DFT results

| crystal | symmetry | case | functional | remark | result | experimental value |
|---|---|---|---|---|---|---|
| Cd5S2Se3 | C2 | neutral O at an interstitial site, 40-atom cell | r²SCAN+D3(BJ)-ATM | - | calculated widest gap near the Fermi level 1.036 eV; calculated gap between filled and empty levels 1.036 eV | - |
| CsGdZnTe3 | Cmcm | neutral Te vacancy (6-fold site), 36-atom cell | HSE06 | - | calculated widest gap near the Fermi level 1.691 eV; calculated gap between filled and empty levels 1.691 eV; net spin moment of the cell 42 μB; largest spin moment on one atom 7.064 μB | undoped CsGdZnTe3 (orthorhombic, Cmcm): band gap = 2.12 eV (approximate) |
| stannite Cu2CdSnSe4 | I-42m | - | SCAN | - | calculated widest gap near the Fermi level 0.572 eV; calculated gap between filled and empty levels 0.000 eV | band gap = 0.98 eV |
| ZnCd7S5Se3 | P3m1 | neutral Cd vacancy (site 3 of 7), 48-atom cell | r2SCAN | doubtful: the moment doesn't fit the electron count, so bands are partly filled on this k-mesh | calculated widest gap near the Fermi level 1.106 eV; calculated gap between filled and empty levels 0.000 eV | - |
| VCa5O6 | C2/m | - | HSE06 | not the ground state | calculated widest gap near the Fermi level 2.712 eV; calculated gap between filled and empty levels 2.712 eV; largest spin moment on one atom 2.458 μB | - |
| Al7P5As2 | R3m | Te substituting for As (site 1 of 2), 1 in 8 | TASK | - | calculated widest gap near the Fermi level 2.140 eV; calculated gap between filled and empty levels 0.000 eV | - |
| Zn3Cd3SSe5 | P3m1 | - | DD-RSH-CAM | - | calculated widest gap near the Fermi level 1.921 eV; calculated gap between filled and empty levels 1.921 eV | - |
| Ca3N2 | C2/m | - | PBEsol | - | calculated widest gap near the Fermi level 1.474 eV; calculated gap between filled and empty levels 1.474 eV | Ca3N2 (α, anti-bixbyite, Ia-3): band gap = 1.55 eV |
| Ag2SiS3 | Cc | Zn substituting for Ag (site 1 of 2), 1 in 12 | HSE06 | - | calculated widest gap near the Fermi level 1.138 eV; calculated gap between filled and empty levels 0.748 eV; net spin moment of the cell 0.997 μB; largest spin moment on one atom 0.217 μB | - |
| Nb6Mg3O11 | P-3m1 | - | vdW-DF2 | - | calculated widest gap near the Fermi level 0.351 eV; calculated gap between filled and empty levels 0.351 eV | - |
| HBiSe2O6 | Cmc2_1 | neutral Bi on the Se site (site 2 of 2), 60-atom cell | TASK | - | calculated widest gap near the Fermi level 3.699 eV; calculated gap between filled and empty levels 0.468 eV | - |
| Zn8S7Se | P-4m2 | Cd incorporated on the Zn sublattice (site 2 of 4), 12.5% Cd | GW (G₀W₀@PBE) | - | calculated widest gap near the Fermi level 2.701 eV; calculated gap between filled and empty levels 2.701 eV | - |